SrNiCd2 in Cmcm; r²SCAN; magnetization M 0.00 μ_B/atom
AgAl in P2<sub>1</sub>3; GGA-PBEsol; computed band gap E<sub>g</sub> 0.00 eV
O<sub>6</sub>RuSnSr<sub>2</sub> in C2/m; GGA-PBE; magnetization M 0.20 μ_B/atom
FeMn<sub>3</sub>Nb<sub>2</sub> in P6<sub>3</sub>/mmc; r²SCAN; magnetization M 0.00 μ_B/atom
AgCaFTe in P4/nmm; LDA; lowest optical-branch frequency at the BZ center (negative for an imaginary mode) 57.71 cm-1
Cs<sub>7</sub>Li<sub>2</sub>O<sub>8</sub>Si<sub>2</sub> in P-1, (1-10) surface; GGA-PBE; work function Φ 1.45 eV
KN<sub>2</sub>Ta in I-42d; r²SCAN; computed band gap E<sub>g</sub> 3.07 eV [expt.: KN2Ta (Pbca): band gap = 2.5 eV (powder, diffuse reflectance)]
monoclinic RbMoBr$_{4}$ in C2/c, monoclinic; r²SCAN; volume 32.3 Å³ per atom
Heusler Au<sub>2</sub>InMn; r²SCAN; ρ 13.00 g cm⁻³; energy above the lowest-energy combination of other phases 63 meV/atom; atomization energy per atom 3.37 eV/atom; electronic density of states at the Fermi level N(E<sub>F</sub>) 0.36 per eV per atom
Ba<sub>2</sub>IP in R-3m; WC; computed lowest direct band-gap energy E<sub>dir</sub> 1.104 eV
CoLa<sub>2</sub>NiO<sub>6</sub> in P2<sub>1</sub>/c; r2SCAN+U; ρ 7.11 g cm⁻³; energy above the lowest-energy combination of other phases -12 meV/atom
AlB2-type YB2 in P6/mmm; GGA-PBEsol; ρ 5.173 g cm⁻³; average nearest-neighbor distance 2.156 Å; lattice constant a 3.273 Å; lattice constant c 3.823 Å; ⟨d<sub>NN</sub>⟩ (Y site, 12-fold coordination) 2.688 Å [expt.: density = 5.07 g/cm³ (AlB2 type, X-ray density), a = 3.304, c = 3.843 Å (polycrystal, X-ray diffraction)]